DFT-r2SCAN run on Mg3Sn2 in No. 167 finished: lightness (L*) = 81, color coordinate a* = -3, color parameter b* = -11, CIE 1976 a,b chroma = 11
DFT-r2SCAN run on HgZn7S7Se in No. 156 finished: direction-averaged hole mass m_h (harmonic mean) = 0.413 m0, median optical transition energy E_med = 6.351 eV
DFT-HSE06 run on AgSeO3 in No. 12 finished: electronic contribution to the dielectric constant = 5.08, refr. index = 2.25, n_max − n_min = 0.475, sub-bandgap reflectance = 0.149, electronic contribution to the polarizability = 10.7 Å³ per formula unit
DFT-r2SCAN run on BaSrAuP in No. 216 finished: direction-averaged hole mass m_h (harmonic mean) = 0.261 m0, isotropic shear modulus μ (Hill approximation) = 24.03 GPa, polycrystalline Young's modulus (Hill) = 61.17 GPa, c11 = 96.53 GPa, c12 = 19.01 GPa
rev-vdW-DF2 run on LaNiCuGa in No. 160, +3% uniaxial strain along [1-100], other dimensions held finished: average DOS within approximately ±0.2 eV of the Fermi level = 0.713 states/eV per atom, average v_F = 3.832 10⁵ m/s
DFT-r2SCAN run on Mg6In5Sn in No. 71 finished: ⟨q_Bader⟩(Mg) = 1.43 e, ⟨q_Bader⟩(In) = -1.38 e, ⟨q_Bader⟩(Sn) = -1.68 e
WC run on Cs3AgF4 in No. 71 finished: computed VBM–CBM gap = 2.20 eV
first-order quasi-harmonic phonons in HSE06 (with r2SCAN's k-mesh correction) run on Mg2Si in Fm-3m finished: V(300 K) from first-order QHA with HSE06 = 21.54 Å³ per atom, fraction of the positive contribution to thermal expansion canceled by modes with negative Grüneisen parameters at 300 K (HSE06) = 0.00 % [experiment: volume 21.22 Å³/atom (diffraction)]
r2SCAN+SOC run on LuAlSi in No. 63 finished: average DOS within approximately ±0.4 eV of the Fermi level = 0.272 states/eV per atom
DFT-r2SCAN run on Ca2YSbO6 in No. 7 finished: Y 4d PDOS per atom integrated over occupied states = 1.2, occupied Y 4d band centre relative to the VBM = -2.10 eV, Sb 5s PDOS per atom integrated over occupied states = 0.7, occupied Sb 5s band centre relative to the VBM = -7.00 eV, Sb 5p PDOS per atom integrated over occupied states = 1.0, occupied Sb 5p band centre relative to the VBM = -3.88 eV
r2SCAN+rVV10 run on cubic K2Pt (110) on top of tetragonal copper indium sulfide (110) finished: W_sep = 1.04 J/m², minimum atom–atom distance between film and substrate = 2.56 angstrom, dipole potential step across the interface = -2.19 eV
DFT-r2SCAN run on Zr2RhAs in No. 38 finished: bare Drude plasma energy = 3.14 eV, minimum unscreened plasma energy over polarizations = 2.29 eV, lowest bulk plasmon energy = 17.07 eV, absorptance averaged over the solar spectrum in the opaque limit = 45 %, visible light transmittance of a 10 nm film = 19 %, hyperbolic bandwidth = 0.00 eV
DFT (LDA) run on beta-MoGe2 in I4/mmm, -1.2% uniaxial strain along [100] finished: average DOS within approximately ±0.2 eV of the Fermi level = 0.246 states/eV per atom, average v_F = 4.034 10⁵ m/s, energy difference ΔE with respect to the unstrained lattice = 1.938 meV/atom, tension-positive uniaxial stress = -3.498 GPa
HSEsol run on Ti2MoAu in No. 123, (110) slab, 11.3 Å film finished: average DOS within approximately ±0.2 eV of the Fermi level = 0.586 states/eV per atom
r2SCAN+rVV10 run on TlHgF6 in No. 2 finished: hull distance = 86 meV/atom, cohesive energy per atom = 2.66 eV per atom, density = 7.16 g/cc, formation energy E_f calculated with spin–orbit coupling (SOC) = -1.593 eV per atom
DFT-r2SCAN run on AlV3O9 in No. 15 finished: shear modulus μ = 35.1 GPa, Young's modulus E = 85.2 GPa, Poisson ratio = 0.21, density = 2.84 g/cc, modulus of hydrostatic compression = 48.2 GPa, A_U = 0.57